{"formula": "Ba2AuO2Br", "sg": "No. 166", "xc": "HSE06", "calculated band gap [eV]": 3.5}
{"formula": "Hf3AuN", "sg": "No. 221", "case": "(110) biaxial strain, ε = -1%", "xc": "rVV10", "calculated band gap [eV]": 0.0}
{"formula": "Ag2ZnPbS4", "sg": "No. 82", "xc": "HSE06", "calculated band gap [eV]": 0.8}
{"formula": "Ti4MoBi", "sg": "No. 12", "xc": "HSE06", "calculated band gap [eV]": 0.0}
{"formula": "alpha-zinc molybdenum oxide", "xc": "HSE06", "calculated band gap [eV]": 5.1, "experimental value": "optical gap 3.96 eV (roughly, as the cut-off of a 2 mm thickness, at an unstated temperature, by optical transmission, on a single crystal)"}
{"formula": "Ba2YCu", "sg": "No. 63", "xc": "r2SCAN", "calculated band gap [eV]": 0.0}
{"formula": "Ag2Au5Al", "sg": "No. 55", "xc": "HSE06", "calculated band gap [eV]": 0.0}
{"formula": "SrZn(OH)4·H2O", "sg": "P-1", "xc": "HSE06", "calculated band gap [eV]": 5.5}